Simulation summary

Compound  Symmetry  System  experimental value  Theory  Remark  Result
Cs2AlH5  P4/mmm  -  -  evGW0@r2SCAN  -  calculated lowest direct band-gap energy E_dir 5.109 eV
Na6CrH8  Fm-3m  -  -  r²SCAN  -  magnetization 0.23 T; spin polarization at the Fermi level 75 %
layered perovskite calcium pyroniobate  P21  -  -  r²SCAN  signs depend on the cell's orientation  nonlinear optical coefficient d22 -6.89 pm/V; nonlinear optical coefficient d16 -2.10 pm/V; nonlinear optical coefficient d23 -0.85 pm/V; nonlinear optical coefficient d14 -0.01 pm/V
dicesium telluride (Cs2Te)  Pnma  -  -  r2SCAN's bands fitted to HSE06's (with spin-orbit coupling)  -  E_CBM − E_VBM of the bands used (HSE06+SOC) 2.57 eV
Si0.46875Ge0.53125/Si on Si(001)  -  -  -  HSE06 with spin–orbit coupling  -  band offset CBM(Si) − CBM(Si0.46875Ge0.53125) -0.186 eV; band offset VBM(Si0.46875Ge0.53125) − VBM(Si) 0.550 eV; calculated Eg(Si0.46875Ge0.53125) 0.758 eV; calculated Eg(Si) 1.123 eV
Na2Ga2OSe3  C2  -1% uniaxial strain along [010]  -  GGA-PBEsol  -  lowest optical phonon frequency at Γ (imaginary shown as negative) 59.94 cm-1; mean electronic dielectric constant ε∞ 5.320; orientationally averaged refractive index in the long-wavelength limit 2.307
DyMoO4Br  P-1  -  -  r²SCAN  -  phonon thermal conductivity κph in the direction where it is highest, from the Boltzmann equation with r2SCAN at 300 K 1.14 W/mK
AgIn3P2Se2  P-4m2  -  -  r2SCAN+rVV10  -  Pugh ratio (K/G) 3.08; speed of sound (longitudinal) 4.09 km/s; transverse sound velocity 1.95 km/s; mean sound speed 2.19 km/s; T_Debye 219 K; κph,min 0.50 W/mK
Li5RhO4  P2/m  -  -  r²SCAN  -  r²SCAN bandgap excluding SOC 1.84 eV
SrMoO3  Imma  -0.8% biaxial strain in the (001) plane  -  EV93  -  calculated Eg 0.00 eV
SrAgBiTe3  P21/m  -  -  r2SCAN+rVV10  -  elastic constant C11 42.2 GPa; elastic constant C12 25.8 GPa; elastic constant C13 29.4 GPa; elastic constant C22 75.5 GPa; elastic constant C23 23.7 GPa; elastic constant C33 65.7 GPa
MnPtS4  C2/m  -  -  r2SCAN+rVV10  -  bulk elastic modulus 41 GPa
SrLa3Co8P8  P4/mmm  -  -  r²SCAN  -  Fermi-level DOS projected onto Sr 4d orbitals (per eV per Sr atom) 0.33; Fermi-level DOS projected onto La 5d orbitals (per eV per La atom) 0.58; Fermi-level DOS projected onto La 4f orbitals (per eV per La atom) 0.11; Fermi-level DOS projected onto Co 3d orbitals (per eV per Co atom) 0.64; Fermi-level DOS projected onto P 3p orbitals (per eV per P atom) 0.30
KRuO4  I41/a  -  volume = 17.03 Å³/atom (diffraction)  r²SCAN  -  mean atomic volume 16.8 Å^3/atom
Ba6IrO2  C2/m  -  -  r2SCAN+rVV10  -  mean atomic volume 43.1 Å^3/atom
CsOH·3H2O  P21/c  Sr on Cs's site, in the growth that favours it most  -  r2SCAN+rVV10 with HSE06 band edges  -  formation energy at the VBM for charge state +1 -2.05 eV; formation energy at the VBM for charge state 0 4.08 eV